{"compound": "MnPS3", "space_group": "C2/m", "method": "revPBE", "remark": "it relaxed far from the starting structure", "Mn spin magnetic moment m_s [μB]": 4.26, "lab value": "ordered moment 4.43 μB (for Mn, by neutron diffraction)"}
{"compound": "spinel MnCr2S4", "space_group": "Fd-3m", "method": "PBE", "Mn spin magnetic moment m_s [μB]": 3.86, "Cr spin magnetic moment m_s [μB]": 2.54, "lab value": "ordered moment 4.7 μB (for Mn, at 4.2 K, by neutron diffraction), ordered moment 3 μB (for Cr, at 4.2 K, by neutron diffraction)"}